| formula | symmetry | lab value | theory | lowest optical phonon frequency at Γ from r2SCAN+U (negative if imaginary) [cm^-1] | ω_max(Γ) (r2SCAN+U, no LO-TO splitting) [cm^-1] | lowest phonon frequency at cell-doubling wave vectors (r2SCAN+U, negative if imaginary) [cm^-1] | frequency of the most unstable phonon mode from r²SCAN+U (negative, or 0 if all modes are stable) [cm^-1] | maximum phonon frequency ω_max calculated with r²SCAN+U [cm^-1] | average phonon frequency (r2SCAN+U) [cm^-1] |
|---|---|---|---|---|---|---|---|---|---|
| rutile-type CrO₂ | - | highest zone-centre phonon 682 cm⁻¹ (polarized Raman spectroscopy) | r2SCAN+U, harmonic | 154 | 681 | 119 | 0 | 683 | 420 |
| Li3MnOF3 | P4/nmm | - | harmonic phonons (r2SCAN+U, with PBEsol+U's Born charges) | 77 | 666 | 37 | 0 | 701 | 292 |
| Cr₂Li₉F₁₅ | Cm | - | harmonic phonons (r2SCAN+U, with PBEsol+U's Born charges) | 78 | 654 | 44 | 0 | 668 | 331 |
| WLi₄O₅ | I4 | - | r2SCAN+U, harmonic | 174 | 801 | 67 | 0 | 896 | 393 |